HSE06+D3(BJ) predicts that HfSnS4 [P3m1, no. 156] (-0.75% biaxial strain in the (0001) plane) has a calculated direct band gap of 2.616 eV.
DFT (LDA) gives CdZn2Te3 [Cc, no. 9] (+0.75% biaxial strain in the (001) plane) a calculated direct band gap of 0.668 eV.
revM06 gives RbScS2 [P63/mmc, no. 194] (on the lattice of CsScS2) a calculated direct band gap of 4.474 eV.
HSE06+D3 gives Sc2BiSbSe6 [Cm, no. 8] (+4.5% shear strain between [001] and [010]) a calculated direct band gap of 1.456 eV, a strain energy per atom of 5.164 meV/atom and a σ_shear of 1.403 GPa.
r²SCAN+D4 predicts that In8P7As [R3m, no. 160] has a calculated direct band gap of 0.755 eV.
DFT (LDA) gives orthorhombic tridymite (silicon dioxide) [C2221, no. 20] (-3% uniaxial strain along [001]) a calculated direct band gap of 5.540 eV. Measurements on unstrained SiO2 (P42/mnm) find an optical gap of 8.75 eV (single crystal, 290 K, optical absorption threshold).
mBEEF predicts that CaNaAuGeS4 [C2, no. 5] (-4.5% biaxial strain in the (010) plane, other dimensions held) has a calculated direct band gap of 2.026 eV.
HSE06+D3(BJ) predicts that HgHBr [P1, no. 1] has a calculated direct band gap of 2.965 eV.
GW (G₀W₀@r²SCAN) gives BeHgMg2S4 [R3m, no. 160] a calculated direct band gap of 2.527 eV.
GLLB-SC predicts that rock-salt barium monoxide [Fm-3m, no. 225] (+1% biaxial strain in the (001) plane) has a calculated direct band gap of 4.546 eV. In the lab, unstrained BaO (NaCl type, Fm-3m) shows a smallest direct gap of 3.98 eV (single crystal, 2 K, direct gap at X point).
DFT (PBEsol) gives TlZnSbBr6 [P312, no. 149] a calculated direct band gap of 2.545 eV.
DFT (LDA) predicts that rhodium tribromide [C2/m, no. 12] has a calculated direct band gap of 1.125 eV.
DD-RSH-CAM gives K5AgO2S [P4/mmm, no. 123] a calculated direct band gap of 4.696 eV.
mBJ gives Mg5SSe4 [I4/mmm, no. 139] (-0.75% biaxial strain in the (001) plane) a calculated direct band gap of 3.159 eV.
vdW-DF-C09 predicts that AlGaTe5 [I-4] has a calculated direct band gap of 1.083 eV.
hybrid DFT (HSE06) predicts that Ga4TaNb3O16 [C2, no. 5] (-3.6% uniaxial strain along [001], other dimensions held) has a calculated direct band gap of 5.005 eV, a strain energy per atom of 16.21 meV/atom and an axial stress under uniaxial loading (tensile positive) of -13.49 GPa.
DD-PBE0 predicts that Li2TlAlSe4 [I-4, no. 82] has a calculated direct band gap of 2.582 eV.
hybrid DFT (HSE06) gives Ge2Mg2S3Te [Cm, no. 8] a calculated direct band gap of 1.468 eV.
GW (G₀W₀@r²SCAN) predicts that Y4Hf3Zr3O18 [Cm, no. 8] (at 7.5 GPa) has a calculated direct band gap of 4.454 eV.
GW (G₀W₀@PBE) predicts that Cu2ZnCdGa2S6 [P1] (+1.2% biaxial strain in the (001) plane) has a calculated direct band gap of 0.963 eV.
B3LYP predicts that Sr2Ge3O8 [C2/m, no. 12] has a calculated direct band gap of 5.280 eV.
r²SCAN+D3(BJ) gives SiH3Cl [Pmn21] a calculated direct band gap of 5.641 eV.
hybrid DFT (HSE06) gives AgGaSe2O8 [C2/m, no. 12] (+3.6% uniaxial strain along [001], other dimensions held) a calculated direct band gap of 3.591 eV, a strain energy per atom of 1.871 meV/atom and an axial stress under uniaxial loading (tensile positive) of 1.471 GPa.
hybrid DFT (HSE06) gives LiLa2AuO2Se2 [P-4m2] a calculated direct band gap of 2.163 eV and a directional harmonic mean hole mass ⟨1/mh*⟩⁻¹ of 0.541 m₀.